First-principles data

| formula | space group | case | method | remark | result | experiment |
|---|---|---|---|---|---|---|
| La₃AlO | Pm3̄m | +3.38% shear, axes [110] and [001] | PBEsol+D3(BJ) | - | lowest zone-centre optic mode frequency (negative when imaginary) 87.78 1/cm | - |
| Ir(SO₄)₂ | C2/m | - | r2SCAN+rVV10 shifted to the HSE06 gap | - | theoretical optical absorption onset relative to Eg 0.65 eV; absorption threshold for vertical transitions at α = 10 μm⁻¹ 2.38 eV; α_dir(589 nm) 0.11 per μm; theoretical maximum power conversion efficiency of a 0.5 μm thick solar cell from direct absorption 13.0 % | - |
| NbV3N5 | Cm | - | DFT-PBEsol | - | ΔHf -1.15 eV/atom | - |
| Mg2BeHg9S6Te6 | Cm | - | DFT-HSE06 | doubtful: it includes the strain energy of another functional's geometry | ΔHf -0.40 eV/atom | - |
| PtGe₂Te₂Se₂ | C2/m | - | r2SCAN+rVV10 | - | shear modulus of elasticity 25.0 GPa; Young's modulus E 61.1 GPa; negative ratio of transverse to axial strain 0.22; calculated density 7.06 g cm⁻³; bulk modulus 27.5 GPa; universal elastic anisotropy index 2.7 | - |
| ZrRu₂RhB | P4/mmm | - | DFT-r2SCAN | - | Drude plasma frequency 4.15 eV; Fermi velocity vF (rms) 5.21 ×10⁵ m/s; ρλ 15.5 ×10⁻¹⁶ Ω m²; lowest plasma frequency ωp 3.54 eV; highest plasma frequency ωp in any direction 4.42 eV; electrical resistivity times electron mean free path (ρ·λ) for transport along the best axis 13.9 ×10⁻¹⁶ Ω m² | - |
| Ba₂GeSe₂S₂ | P2₁/m | - | DFT-HSE06 | - | theoretical minimum direct band gap 2.73 eV; theoretical band gap including spin-orbit coupling 2.62 eV | - |
| MgSO4 | I41/amd | - | DFT (LDA) | - | mean atomic volume 9.8 Å³/atom | MgSO4 (Pnma): volume = 11.30 Å³/atom (4 K, diffraction) |
| V₄O₇F₅ | P1 | - | r2SCAN+U | - | E_above_hull 15 meV atom⁻¹; calculated density 3.41 g cm⁻³ | - |
| Pb₂LuAl₃O₈ | Pn3̄m | - | DFT-HSE06 | - | electronic part of the relative permittivity (εel) 3.52; refractive index (RI) 1.88; birefringence 0.000; below-gap reflectance 0.093; electronic polarizability 22.7 Å³ per formula unit | - |
| Cs₂U₃(HPO₃)₄(PO₄)₂ | C2/m | - | r2SCAN+U shifted to the HSE06 gap | - | principal index of refraction at λ = 589 nm with vibration direction 21° from c 1.65; refractive index at 589 nm in a direction 12° from the a axis 1.68; real part of the refractive index for E ∥ b at 589 nm 1.69 | - |
| LiBSe2 | I-42d | - | DFT-r2SCAN | - | ΔHf -0.66 eV/atom | - |